DFT results

With DFT-r2SCAN, we obtain for barium strontium tungsten oxide (Ba$_{2}$SrWO$_{6}$) (R$\bar{3}$) a volume of 15.8 Å^3/atom.
Calculations on a-In$_{0.7}$Zn$_{0.2}$Sn$_{0.1}$O$_{1.45}$ with r2SCAN+rVV10 (remark: a learned potential made the glass; this method failed its lab check; its conductivities tend to be low) yield a thermal conductivity at 100 K from Allen-Feldman theory of 0.443 W/m·K, a thermal conductivity at 150 K from Allen-Feldman theory of 0.580 W/m·K, a thermal conductivity at 200 K from Allen-Feldman theory of 0.674 W/m·K, a thermal conductivity at 250 K from Allen-Feldman theory of 0.739 W/m·K, a thermal conductivity at 400 K from Allen-Feldman theory of 0.834 W/m·K and a thermal conductivity at 500 K from Allen-Feldman theory of 0.862 W/m·K.
Calculations on palladium copper germanide (Pd$_{6}$Cu$_{2}$Ge) (C2/m) with DFT-r2SCAN yield a volume of 14.2 Å^3/atom.
With DFT-HSE06, we obtain for a Ba monovacancy (V$_{\mathrm{Ba}}$) in barium calcium tungsten oxide (Ba$_{2}$CaWO$_{6}$) (I4/m) a (2-/0) transition level above the valence band of 1.05 eV and a (2-/0) transition level below the conduction band of 3.28 eV.
With r2SCAN+rVV10 with HSE06 band edges, we obtain for Cmmm Nb5B6(010) on P42/mnm GeO2(100) (remark: this method failed a lab check: a barrier's change between two metals on one substrate) a Schottky barrier height for electrons of 0.0532 eV and a Schottky barrier height for holes of 3.70 eV.
With DFT-r2SCAN, we obtain for YCuZn$_{4}$ intermetallic (Pmma) an imaginary part of the interband dielectric function at 0.5 eV of 79, an imaginary part of the interband dielectric function at 0.75 eV of 43, an imaginary part of the interband dielectric function at 1 eV of 29, an imaginary part of the interband dielectric function at 1.25 eV of 22, an imaginary part of the interband dielectric function at 1.5 eV of 21 and an imaginary part of the interband dielectric function at 2 eV of 23.
Calculations on Ba3CaS4 (Cmmm) (at 300 K) with r2SCAN+rVV10 yield a lattice thermal conductivity (κ$_{l}$) along [100] of 4.0 W/m·K, a b-axis lattice thermal conductivity of 3.5 W/m·K and a c-axis phonon thermal conductivity k$_{ph}$ of 4.2 W/m·K.
With r2SCAN+D4, we obtain for a neutral Ga-on-P antisite (Ga$_{\mathrm{P}}$) (site 4 of 7) in gallium aluminum phosphide (Ga$_{5}$Al$_{2}$P$_{7}$) (Cm) (supercell of 42 atoms) (remark: doubtful: the moment doesn't fit the electron count, so bands are partly filled on this k-mesh) a cell spin magnetic moment of 1.186 μ_B and a largest atomic spin magnetic moment of 0.166 μ_B.
With DFT-HSE06, we obtain for Pb4GeSn3 (P2) (remark: without LO-TO splitting) a highest Γ-point phonon frequency of 192 cm-1.
Calculations on a-Si–C–H (43 at.% Si, 36 at.% C and 21 at.% H, mass density 2.448 g cm⁻³) with r2SCAN+rVV10 (remark: a learned potential made the glass) yield a mean Born effective charge of carbon of -2.59 e, a mean Born effective charge of hydrogen of -0.53 e and a mean Born effective charge of silicon of 2.43 e.
With DFT-r2SCAN, we obtain for Ba$_{6}$Au$_{3}$Zn intermetallic (P2$_{1}$/m) a distance to the convex hull of 52 meV per atom, an E$_{coh}$ of 2.88 eV atom⁻¹, a mass per unit volume of 5.82 g cm⁻³ and a SOC-corrected formation energy of -0.482 eV atom⁻¹.
With DFT-r2SCAN, we obtain for θ-Al$_{2}$Cu (I4/mcm) a volume of 14.4 Å^3/atom. As measured, it has a volume of 14.96 Å³/atom (diffraction).
With DFT-r2SCAN, we obtain for barium cobalt germanide (BaCo$_{2}$Ge$_{2}$) (Fddd) a C44 of 31.4 GPa, a C55 of 49.3 GPa and a C66 of 24.5 GPa.
With DFT (LDA), we obtain for Zn$_{2}$NiCu intermetallic (P4/mmm) (remark: doubtful: it includes the strain energy of another functional's geometry) a heat of formation of -0.19 eV atom⁻¹.
Calculations on RbY(SeO$_{4}$)$_{2}$ (P$\bar{3}$) with DFT-r2SCAN yield a volume of 17.8 Å^3/atom.
With r2SCAN+rVV10, we obtain for AlBS3 (Cmc21) (at 600 K) a median speed of heat-carrying phonons along the highest-κ direction of 3.3 km s⁻¹ and a median relaxation time of heat-carrying phonons along the highest-κ direction of 4.3 ps.
With DFT-r2SCAN, we obtain for silver bismuth sulfide (AgBiS$_{2}$) (C2/c) a Debye average elastic wave velocity (v$_{m}$) of 1.53 km s⁻¹, a maximum speed of sound in any direction of 3.34 km s⁻¹, a speed of the slowest acoustic mode in its slowest direction of 1.14 km s⁻¹, a longitudinal acoustic impedance of the polycrystalline aggregate of 17.6 MRayl and a minimum lattice thermal conductivity at 300 K (Cahill model) of 0.36 W/m·K.
Calculations on the (11-1) surface of Ni3Se4O10Cl2 (C2/m) (ending in Cl over Ni) with r2SCAN+U yield a sphere-integrated magnetic moment of the topmost nickel atoms of 1.63 μ_B.
Calculations on BaSrZrS$_{2}$Te$_{2}$ (Cmcm) with N12 (remark: doubtful: the cell and its end members may not have kept one structure) yield a mixing enthalpy with respect to I4/mmm Ba$_{2}$ZrS$_{2}$Te$_{2}$ and I4/mmm Sr$_{2}$ZrS$_{2}$Te$_{2}$ of 3.748 meV per atom.
With DFT-r2SCAN, we obtain for Sr$_{2}$NiPtAl$_{4}$ intermetallic (Amm2) a C11 of 126 GPa, a C12 of 48.5 GPa, a C13 of 35.9 GPa, a C22 of 149 GPa, a C23 of 27.9 GPa and a C33 of 83.7 GPa.
With DFT-r2SCAN, we obtain for strontium silver gallium silicide (SrAgGa$_{2}$Si) (Imm2) a ρλ along the worst axis of 31.9 ×10⁻¹⁶ Ω m².
With DFT-HSE06, we obtain for calcium zirconium oxide (CaZrO$_{3}$) (R$\bar{3}$) a calculated lowest direct bandgap of 6.56 eV and a bandgap calculated with spin–orbit coupling (SOC) of 6.53 eV.
Calculations on cubic perovskite BaSiO$_{3}$ (Pm$\bar{3}$m) with MS2 yield a heat of formation of -2.49 eV atom⁻¹. Measurements on BaSiO3 (P212121) find a formation enthalpy of -1618 kJ/mol, or -3.3539 eV/atom (298 K).
Calculations on interstitial Ti in TiSn3O8 (Immm) with DFT-HSE06 yield a full width at half maximum of the emission band at 300 K for hole capture at charge +3 of 0.74 eV.